Simulation summary

crystal, space group, case, expt., method, remark, result
HfNi4P2, No. 136, dilute limit of In doping, -, DFT (r2SCAN), it replaces Hf, dissolution energy at saturation 1.67 eV; volume change 3.9 Å³ per solute atom
BaS2, Cmce, -, "BaS2 (C2/c): band gap = 2.72 eV (nanostructure, diffuse reflectance); BaS2 (YbS2 type, C2/c): density = 3.84 g/cm³ (single crystal, X-ray density, X-ray diffraction)", HSEsol, -, calculated minimum direct band gap 3.03 eV; bandgap calculated with spin–orbit coupling (SOC) 2.90 eV; mass density 3.78 g/cm3; energy relative to competing phases 61 meV atom⁻¹
Pd8InAl2, C2/m, -, -, DFT (r2SCAN), -, average interband contribution to Im(ε) in the 800–2500 nm range 31
ordered Hg0.625Zn0.375S, No. 119, -, -, DFT (r2SCAN), -, magnetic moment 0.00 μ_B/atom
SrPdF4, No. 140, -, -, DFT (r2SCAN), -, cV(298 K) 0.481 J/g·K
Co3NiAlGe3, No. 146, -, -, DFT (r2SCAN), -, C15 7.0 GPa
Fr2PdH6, Fm-3m, at 4 GPa, -, DFT (r2SCAN), -, lattice parameter a 8.589 Å; mass density 5.855 g/cm3; mean distance to the closest neighbouring atom 1.946 Å; smallest first-neighbour distance of hydrogen 1.622 Å; maximum first-shell H–neighbour separation r_max 1.622 Å; relative volume change -17.95 %
LiZnPO4, No. 82, -0.5% uniaxial strain parallel to [100], -, DFT (r2SCAN), -, softest optical mode frequency at q = 0 (negative if unstable) 172.0 cm-1; average high-frequency dielectric constant 2.596; long-wavelength index of refraction (isotropic average) 1.611
Fm-3m RbCl(100) on Pnna GeAsSe(001), -, -, -, r2SCAN+rVV10, -, W_sep 0.210 J m-2; d_min (film–substrate) 3.40 Å; interface dipole Δ -0.371 eV
KAg3HfSe4, No. 215, -, -, DFT (r2SCAN), -, electron effective mass 0.29 m₀
ordered In0.75Ga0.25P, No. 121, -, -, hybrid DFT (HSE06), -, formation energy per atom -0.37 eV atom⁻¹
SnGeTeSe, No. 31, -, -, r2SCAN+rVV10, -, volume 27.9 Å3/atom